According to lab measurements, BaBiO3 (cubic double perovskite, Fm-3m, Z = 8, 1025 K, labelled BaBiO3-x, no oxygen deficiency found, neutron powder diffraction) has a unit cell volume of 678.5 Å³.
In the laboratory, LiPN2 (I-42d, Z = 4, diffraction) shows a unit cell volume of 149 Å³.
According to lab measurements, C10H24CdCl2N4S2 (P-1, 43 atoms per cell, 293 K, diffraction) has a unit cell volume of 464.8 Å³.
According to lab measurements, ZrRhSn (Fe2P type, P-62m, 9 atoms per cell) has a unit cell volume of 168.3 Å³.